What is the first ionisation energy of actinium? It is 5.38 eV.

Thorium has a first ionisation energy of 6.31 eV.

The first ionisation energy of uranium is 6.19 eV.

The element neptunium has a first ionisation energy of 6.27 eV.